r2SCAN+D4 predicts that P2S2 (P21/m) has a V/N of 24 Å3/atom. Measurements on P2S2 (C2/c) find a volume of 23.57 Å³/atom (diffraction).

r²SCAN gives ε-TaN (P-62m, hexagonal) (at 6 GPa) an electrical resistivity at 300 K of 11 μΩ·cm. When TaN (ε, P-62m) at ambient pressure is measured, the resistivity is 128 μΩ cm.

PBEsol, fully quasi-harmonic gives ErPO4 (Cmcm, orthorhombic) a mean linear thermal expansion coefficient at 300 K (full QHA, PBEsol) of 7.9 ppm/°C. Measurements on ErPO4 (zircon, I41/amd) find a linear thermal expansion coefficient of 6 10⁻⁶/K (293 to 1273 K, dilatometer).

GGA-PBE gives ScRu3B (Pm-3m, cubic) an E_f of -0.3 eV per atom.

PW91 predicts that calcite CaCO3 (R-3c) has an electron effective mass of 1.90 m0.

r²SCAN predicts that YIr2Be2 (I4/mmm) has a net magnetic moment μ of 0.0 μ_B/atom.

G0W0@r2SCAN gives LiCa2IO6 (R-3, rhombohedral) a calculated E_g,dir − E_g (G0W0, no excitonic effects) of 0.16 eV.

r2SCAN+U predicts that MnAs2O6 (P-31m, trigonal) has an E_f of -1.6 eV per atom.

VASP (PBEsol with hybrid band edges) gives CuI:Li (N_Li = 10^17.9 cm⁻³, T_growth = 280 °C, anion share = 1) a log₁₀(p/cm⁻³) of 19.28, an acceptor level E_A of 0.150 eV and a log₁₀ of the concentration of compensating charges in cm⁻³ of 17.17.

GGA-PBEsol predicts that antifluorite Be2B (Fm-3m, cubic) has a DOS within ~0.2 eV of E_F of 0.247 states/eV per atom, an average band velocity magnitude at E_F of 9.641 10⁵ m/s, a Voigt–Reuss–Hill shear modulus of 114.3 GPa, a Hill-averaged Young's modulus of 273.0 GPa, a single-crystal elastic constant C11 of 270.2 GPa and a single-crystal elastic constant C12 of 88.18 GPa. When Be2B (Fm-3m) is measured, the shear modulus is 123 GPa (ceramic, ultrasonic velocity).

r2SCAN+rVV10 predicts that TlBiKrO2 (Cmcm, orthorhombic) has a density of 6.53 g/cc and a cohesive energy E_c of 2.97 eV per atom.

LDA gives NiCu2Ag (P4/mmm, tetragonal) a V/N of 12 Å3/atom.

r²SCAN gives WC-type NbN (at 3 GPa) a V/N of 11 Å3/atom. Experimentally, NbN (P-6m2) at ambient pressure has a volume of 10.44 Å³/atom (diffraction).

r²SCAN gives Pb2TiTcO6 (Imm2, orthorhombic) a net magnetic moment μ of 0.2 μ_B/atom.

r2SCAN+rVV10 predicts that TiGePo (R-3m, rhombohedral) has a net magnetic moment μ of 0.0 μ_B/atom.

GGA-PBE gives Ca4N5 (Pbam, orthorhombic) a density of 2.82 g/cc, a formation energy with respect to competing phases of 0 meV atom⁻¹, a cohesive energy E_c of 4.40 eV per atom and a DOS at the Fermi level of 0.47 per eV per atom.

r2SCAN+rVV10 gives KAgF2 (P4/mmm) a density of 4.39 g/cc and a cohesive energy E_c of 3.50 eV per atom.

GGA-PBE gives CdNi3O6 (R3, rhombohedral) a net magnetic moment μ of 0.0 μ_B/atom.

LDA gives ZrOS (F-43m, cubic) an electron effective mass of 0.43 m0.

r²SCAN gives Na3Sm2(BO3)3 (C2) (remark: 4f moments left out) a net magnetic moment μ of 0.0 μ_B/atom.

r2SCAN, from the optical spectrum predicts that LuNiBN (P4/nmm, tetragonal) has a free-carrier plasma energy of 4.45 eV.

LDA predicts that Ag2HgI4 (P-42m, tetragonal) has a V/N of 33 Å3/atom. Experiment gives it a volume of 36.41 Å³/atom (diffraction).

MACE-MPA-0 (machine-learned potential) predicts that WRu2Al (Fm-3m) has a V/N of 14 Å3/atom.

HSE predicts that an ultrathin sheet of ZrTiSeS3O2 has a calculated band gap of 1.6 eV.

rev-vdW-DF2 gives a sheet of orthorhombic GeS (Pnma) (4 layers) an energy of cleavage of 0.5 J m⁻².

Our DFT code (PBE-D4) predicts that Mg-ZIF (2-H, 4-Cl, 5-Cl) has a bulk modulus B of 3.91 GPa, a zero-frequency dielectric constant of 2.33 and a largest cavity diameter (LCD) of 8.68 Å.

MACE-MPA-0 (machine-learned potential) predicts that InGaP2 (P4/mmm, tetragonal) has a bulk modulus of 85 GPa.

GGA-PBEsol gives antifluorite Li2S (Fm-3m, cubic) a Tr(κ_L)/3 at 300 K of 13.41 W/mK and an orientation-averaged phonon thermal conductivity at 300 K for isotopically pure material of 13.98 W/mK.

PET-OMat-S (machine-learned potential) gives ScGaAl2N4 (I-4, tetragonal) an E_f of -1.2 eV per atom.

GGA-PBE gives U6Ni (I4/mcm, tetragonal) a net magnetic moment μ of 0.0 μ_B/atom.

HSE gives TlNdO2 (Fd-3m, cubic) (remark: 4f levels left out) a calculated band gap of 2.4 eV.

r²SCAN gives BaCd (Pm-3m) a V/N of 38 Å3/atom.